DFT results

Task: estimate the r2SCAN+rVV10 result for C20H16N4O4 (P-1).
Answer: ΔHf -0.2 eV atom⁻¹

Task: estimate the r2SCAN+U result for chalcopyrite BeGeN2.
Answer: ΔHf -0.8 eV atom⁻¹

Q: What does r2SCAN give for the V-Ga compound V2Ga5 (P4/mbm)?
A: The ΔHf is -0.3 eV atom⁻¹.
In experiments on it, the formation enthalpy is -116 kJ/mol (powder, 298 K, direct synthesis calorimetry).

Task: estimate the r2SCAN+rVV10 result for Y6Sb5Te (C2/m).
Answer: ΔHf -1.5 eV atom⁻¹

Task: estimate the r2SCAN+rVV10 result for copper(II) bromide (C2/m).
Answer: ΔHf -0.4 eV atom⁻¹
Measurements on it find a formation enthalpy of -33.8 kcal/mol, or -0.489 eV/atom (298 K).

Q: What does r2SCAN give for Sc3BiAs (scandium bismuth arsenide) (Pnma)?
A: The ΔHf is -1.0 eV atom⁻¹.

Q: What does r2SCAN give for Sc3W8N16 (scandium tungsten nitride) (R-3m)?
A: The ΔHf is -0.9 eV atom⁻¹.

Q: What does r2SCAN give for Ac3AlO6 (Cmc21)?
A: The ΔHf is -3.6 eV atom⁻¹.

Q: What does r2SCAN give for Sc2MnAuC (scandium manganese gold carbide) (P4/mmm)?
A: The ΔHf is -0.7 eV atom⁻¹.

Task: estimate the r2SCAN+rVV10 result for HgIn4I2Br2 (C2/m).
Answer: ΔHf -0.5 eV atom⁻¹

Q: What does r2SCAN give for Fe2Ni6Ge (iron nickel germanide) (C2/m)?
A: The ΔHf is -0.1 eV atom⁻¹.

Q: What does r2SCAN give for the Ta-Pt compound Ta3Pt (Pm-3n)?
A: The ΔHf is -0.5 eV atom⁻¹.

Q: What does PBEsol give for BaAu2SiS3Se (C2) (C2 site ordering, fraction of unlike pairs = 40%)?
A: The ΔHf is -0.8 eV atom⁻¹.

Task: estimate the r2SCAN result for ordered Mg0.8Zn0.2Se (I-4m2).
Answer: ΔHf -1.3 eV atom⁻¹

Q: What does HSE06 give for La6Pb3O2 (lanthanum lead oxide) (I4/mmm)?
A: The ΔHf is -1.6 eV atom⁻¹.

Q: What does r2SCAN give for Sr2Ir2Si5Ge (Amm2)?
A: The ΔHf is -0.6 eV atom⁻¹.

Q: What does r2SCAN+U give for Ga2V3O8 (gallium vanadium oxide) (C2/c)?
A: The ΔHf is -2.4 eV atom⁻¹.

Task: estimate the r2SCAN+rVV10 result for a random alloy of ZnTe0.889Se0.111 (F-43m).
Answer: ΔHf -0.6 eV atom⁻¹

Task: estimate the r2SCAN+U result for BiScCr2O8 (bismuth scandium chromium oxide) (F222).
Answer: ΔHf -2.1 eV atom⁻¹

Q: What does PBEsol give for RbZnP (rubidium zinc phosphide) (P63/mmc)?
A: The ΔHf is -0.4 eV atom⁻¹.

Q: What does optB86b-vdW give for the W-Ru-Zn compound WRu2Zn (P4/mmm)?
A: The ΔHf is -0.1 eV atom⁻¹.

Q: What does r2SCAN give for Hg3(AsO4)2 (R-3m)?
A: The ΔHf is -0.8 eV atom⁻¹.
Measurements on Hg3(AsO4)2 (P21/c) find a formation enthalpy of -1271 kJ/mol (298 K).

Q: What does r2SCAN give for Co3Ni3Cu (P2/m)?
A: The ΔHf is 0.0 eV atom⁻¹.

Q: What does HSEsol give for Cs4LiSn8TeI2Cl17 (P1)?
A: The ΔHf is -1.3 eV atom⁻¹.

Task: estimate the r2SCAN+rVV10 result for CrSbTe4 (C2/m).
Answer: ΔHf -0.2 eV atom⁻¹

Task: estimate the r2SCAN+rVV10 result for CsAuS2 (cesium gold sulfide) (P4/mbm).
Answer: ΔHf -0.7 eV atom⁻¹

Q: What does r2SCAN+rVV10 give for Na2ZnI4 (sodium zinc iodide) (Pnma)?
A: The ΔHf is -1.1 eV atom⁻¹.

Q: What does MACE-MPA-0 (machine-learned potential) give for titanium trisulfide (Cmcm) (remark: doubtful: it includes the strain energy of another functional's geometry)?
A: The ΔHf is -1.0 eV atom⁻¹.

Task: estimate the r2SCAN result for the La-Ir-Sn compound La4IrSn3 (Pmm2).
Answer: ΔHf -0.8 eV atom⁻¹

Task: estimate the r2SCAN result for Li2NbVS4 (P-6m2).
Answer: ΔHf -1.4 eV atom⁻¹

Q: What does r2SCAN give for the Ca-Ir-Ga compound CaIrGa (Pnma)?
A: The ΔHf is -0.7 eV atom⁻¹.

Q: What does r2SCAN give for Co3Al2Si (cobalt aluminum silicide) (P4/mmm)?
A: The ΔHf is -0.5 eV atom⁻¹.